Mg7SnS6Se2 [P3m1] / PBEsol / atomic volume 24.5 Å³ per atom
Cd3Pt4Zn [I4/mmm] / PET-OMAD-S (machine-learned potential) / atomic volume 16.0 Å³ per atom
GaRhCe [Pnma] / r2SCAN / atomic volume 19.9 Å³ per atom
AlVZr [P4mm] / r2SCAN / atomic volume 17.4 Å³ per atom
In2CaSiO6 [Cc] / HSE06 / atomic volume 13.2 Å³ per atom
ordered Fe2NiAl0.5Ga0.5 [P-4m2], superlattice, 2/2 stacking / TPSS / atomic volume 11.5 Å³ per atom
Mg2SiO4 [Cmc2_1], 5 GPa / HSE06 / atomic volume 8.4 Å³ per atom [experiment: Mg2SiO4 (Pnma) at ambient pressure: volume 10.36 Å³/atom (295 K, diffraction)]
Al2Ga2In3P7 [R3m] / PET-OMat-S+D3(BJ) (machine-learned potential) / atomic volume 22.4 Å³ per atom
K2CdGeCl6 [R3] / r2SCAN / atomic volume 27.5 Å³ per atom
skippenite (Bi2Se2Te) [R-3m], biaxially strained by +1.5% in the (0001) plane / LDA / atomic volume 29.4 Å³ per atom [experiment: unstrained Bi2Se2Te (R-3m): volume 29.43 Å³/atom (diffraction)]
UPSe [P4/nmm] / r2SCAN / atomic volume 21.8 Å³ per atom [experiment: volume 21.30 Å³/atom (diffraction)]
HfSbTe4 [P-3m1], C2/m order with 0% unlike pairs / rev-vdW-DF2 / atomic volume 31.5 Å³ per atom
ordered Zn0.5Cd1.5GePbAs4 [C2] / r2SCAN / atomic volume 26.8 Å³ per atom
Ag2CuF6 [P21/c] / r2SCAN+U / atomic volume 13.7 Å³ per atom
BaAg2SiSe2S2 [Fmm2] / r2SCAN+rVV10 / atomic volume 24.1 Å³ per atom
Cs2TiCl6 [Fm-3m] / r2SCAN+D3(BJ) / atomic volume 29.5 Å³ per atom [experiment: volume 29.64 Å³/atom (diffraction)]
AgLi2SiO4 [Pc] / r2SCAN / atomic volume 11.1 Å³ per atom
PdSrAs [P6_3/mmc] / optB88-vdW / atomic volume 24.0 Å³ per atom
Au5Eu [P6/mmm] / r2SCAN / atomic volume 21.0 Å³ per atom [experiment: volume 20.53 Å³/atom (diffraction)]
cubic perovskite CdCsCl3 / r2SCAN+rVV10 / atomic volume 28.4 Å³ per atom [experiment: volume 28.12 Å³/atom (diffraction)]
BeIrSr [P4/nmm] / r2SCAN+rVV10 / atomic volume 24.6 Å³ per atom
MnHf6Ge2 [P-62m] / r2SCAN / atomic volume 19.3 Å³ per atom
PuCr4S8 [R-3m] / r2SCAN / atomic volume 19.9 Å³ per atom
AuTi2 [I4/mmm] / vdW-DF-cx / atomic volume 16.6 Å³ per atom